Calculated properties

| Formula | Symmetry | System | measured | Functional | Result |
|---|---|---|---|---|---|
| SrAuGeH | P3m1, No. 156 | - | - | r²SCAN | magnetic moment per atom 0.00 μ_B/atom |
| CuCr3V2S8 | Cm | - | - | r²SCAN | volumetric mass density 4.03 g/cm³; signed distance to the hull of all other phases (positive above) 45 meV per atom; E<sub>coh</sub> 4.40 eV atom⁻¹ |
| AgCN | R3m, No. 160 | - | formation enthalpy 146.2 kJ/mol (298 K) | r2SCAN+D4 | formation energy from the elements 0.48 eV atom⁻¹ |
| NiPdGe | P4/nmm | - | - | PBEsol | average volume per atom 13.3 A^3/atom |
| TiWN | I41md | - | - | PBEsol | volumetric mass density 11.60 g/cm³; mean nearest-neighbour distance 2.067 Å; lattice constant a 4.209 Å; cell parameter along the c axis 7.944 Å; average distance from the W site to its 3 nearest neighbors 2.096 Å |
| Cd2BeSe3 | I-4m2 | - | - | PBE0@PBE | theoretical smallest valence-to-conduction band gap at the same k-point 2.710 eV |
| N<sub>2</sub>S<sub>4</sub>O<sub>4</sub> | P1, No. 1 | metal: Li | - | r2SCAN+D4 | reduction potential vs. Li 4.35 V; specific capacity for the first step of reduction by lithium 139 mAh/g |
| dolomite CaMgC<sub>2</sub>O<sub>6</sub> | R-3, No. 148 | under an applied pressure of 8 GPa | CaMgC2O6 (R-3) at ambient pressure: volume 10.71 Å³/atom (diffraction) | PBE | average volume per atom 10.2 A^3/atom |
| SnWO<sub>4</sub> | P2<sub>1</sub>/c, No. 14 | gap: G0W0 | - | the Bethe-Salpeter equation (on r2SCAN's bands, from G0W0's gap) | theoretical excitation energy of the lowest bright exciton (using the G0W0 quasiparticle gap) 3.30 eV |
| LaMgBN | P4/nmm, No. 129 | - | - | PET-OMat-S (machine-learned potential) | arithmetic mean of the Voigt and Reuss shear moduli 45.53 GPa; isotropic Young's modulus in the Voigt–Reuss–Hill (VRH) scheme 116.8 GPa; second-order elastic constant C<sub>11</sub> 139.9 GPa; second-order elastic constant C<sub>12</sub> 90.64 GPa; second-order elastic constant C<sub>13</sub> 39.47 GPa; second-order elastic constant C<sub>33</sub> 185.9 GPa |
| Li<sub>2</sub>BaSrBi<sub>2</sub> | P-3m1, No. 164 | - | - | r2SCAN+rVV10 | conduction-band effective mass 0.39 m0 |
| InAl<sub>2</sub>N<sub>2</sub>Sb | I-4m2, No. 119 | - | - | PBE | average volume per atom 17.6 A^3/atom |
| NbP | I41md | - | - | PBE | average volume per atom 16.0 A^3/atom |
| CsCl-type TiFe | - | - | - | linear response in r2SCAN | EPC constant λ calculated with r2SCAN 0.10 |
| F on Si(111) at +1% strain | - | - | - | LDA | reaction energy for surface grafting -0.849 eV per site; IE 6.59 eV |
| BiAsO<sub>4</sub> | C2/c, No. 15 | - | - | HSE06 | theoretical direct band gap 3.96 eV |